tetragonal ScRhPtGa (space group I-4m2, #119)
functional: DFT (r2SCAN)
Re(ε) at 633 nm: 4.5
imaginary part of the dielectric function at 633 nm: 19

tetragonal Mo2B (space group I4/mcm)
functional: DFT (r2SCAN)
bulk modulus: 304 GPa
experimental value: bulk modulus = 310 GPa (powder, XRD in a diamond anvil cell to 40 GPa)

tetragonal CoPdAu (space group P4/nmm, #129)
functional: DFT (r2SCAN)
⟨ε2^inter⟩ (800–2500 nm): 42

rhombohedral K3Tl3ZrO8 (space group R-3m, #166)
functional: DFT (r2SCAN)
calculated band gap Eg: 1.36 eV